Computed values

1. weissbergite (TlSbS2) (space group P-1): r2SCAN density 5.81 g/cm³, energy above competing phases 17 meV/atom, cohesive energy 3.04 eV/atom; vs measured: density 6.1 g/cm³ (weissbergite, X-ray)
2. Ra2LaNbO6 (space group C2/m): G₀W₀@r²SCAN least direct gap by G0W0 from r2SCAN 4.81 eV, excess of the least direct gap over the band gap by G0W0 from r2SCAN 0.06 eV
3. LaPt (space group Pm-3m): r2SCAN formation energy -1.14 eV per atom; vs measured: LaPt (Cmcm): formation enthalpy -199 kJ/mol (298 K, high temperature calorimetry)
4. rock-salt BaO (space group Fm-3m), at 6 GPa: rigid-ion Morse (force field) volume 19.1 Å³ per atom
5. TiFeCo2 (space group Fm-3m), double counting: fixed, kelvin: 600: PBEsol+DMFT at 600 K with a fixed double counting, paramagnetic paramagnet's gap by DMFT 0.0 eV, paramagnet's largest lasting local moment along one axis by DMFT 2.5 μB, largest instantaneous local moment along one axis by DMFT 2.74 μB
6. LiPt2Sn (space group P63/mmc), (10-10) surface, 7.8 Å film: PBE theoretical band gap 0.00 eV
7. hexagonal YGaO3 (space group P63cm): r2SCAN magnetic moment 0.00 μB per atom
8. ScInN2 (space group P4/mmm): PBEsol (remark: doubtful) hole mass (harmonic mean over directions) 0.511 m_e
9. MnFe2S4 (space group Fd-3m): r2SCAN formation energy -0.66 eV per atom
10. Cs2BiReO6 (space group R3m), gap: HSE06, wavelength: 589, thickness: 500: an independent-particle absorption spectrum with spin-orbit coupling (PBE, with HSE06's shift) Abbe number with spin-orbit coupling 21.8
11. YS (space group Fm-3m), on the lattice of YSe: PBEsol bulk modulus 58 GPa; vs measured: unstrained YS (Fm-3m): bulk modulus 96.9 GPa (single crystal, sound velocity at 30 MHz)
12. LiIn2 (space group Cmcm): r2SCAN formation energy -0.26 eV per atom
13. Nb2CoGa8 (space group P4/mmm): r2SCAN lowest plasma frequency of any direction 3.77 eV, highest plasma frequency of any direction 5.28 eV, root-mean-square Fermi velocity 5.20 10⁵ m/s, resistivity times mean free path 11.7 10⁻¹⁶ Ω m², resistivity times mean free path, along the best axis 9.9 10⁻¹⁶ Ω m², resistivity times mean free path, along the worst axis 18.4 10⁻¹⁶ Ω m²
14. Cs2CeCuF6 (space group Fm-3m): r²SCAN+U (remark: the magnetic order is undecided) magnetic moment 0.10 μB per atom
15. LiLuO2 (space group Pbca): the Bethe-Salpeter equation (on r²SCAN's bands) binding energy of the lowest singlet exciton by the Bethe-Salpeter equation 0.392 eV, height of the first bright exciton above the lowest singlet 0.000 meV, separation of the lowest singlet from the first that isn't dark 0.000 meV
16. ThRu2SiP (space group I4mm): PBEsol magnetic moment 0.00 μB per atom
17. Cr(OH)2 (space group P1): r2SCAN volume 9.0 Å³ per atom
18. matlockite-type SrClF (space group P4/nmm): r2SCAN theoretical band gap 6.51 eV
19. wolframite indium orthotantalate (space group P2/c): an optimally tuned hybrid (PBE-based, with a spin-orbit correction) theoretical excess of the least direct gap over the band gap, by the optimally tuned hybrid 0.18 eV
20. VMoC2 (space group P63/mmc): r2SCAN density 7.39 g/cm³, energy above competing phases 93 meV/atom, cohesive energy 6.67 eV/atom, states at Fermi level 0.42 per eV per atom
21. In2BP3 (space group I-4m2): PBEsol (remark: without LO-TO splitting) highest zone-center phonon 603 cm⁻¹
22. LaFeNi4 (space group P63/mmc): r2SCAN density 8.26 g/cm³, energy above competing phases 51 meV/atom, cohesive energy 4.70 eV/atom, states at Fermi level 0.69 per eV per atom
23. K4Cr3O6Cl7 (space group P-1): r2SCAN largest atomic moment 2.34 μB, magnetisation 0.05 T, lead of parallel spins over the best other order 0.0 meV per magnetic atom
24. Y2Th5O13 (space group P1): r2SCAN density 8.57 g/cm³, energy above competing phases 57 meV/atom, cohesive energy 7.80 eV/atom